Argon (Ar)
Electron affinity: no stable anion

Indium (In)
Electron affinity: 0.38 eV

Bromine (Br)
Electron affinity: 3.36 eV

Europium (Eu)
Electron affinity: 0.12 eV

Yttrium (Y)
Electron affinity: 0.31 eV

Silicon (Si)
Electron affinity: 1.39 eV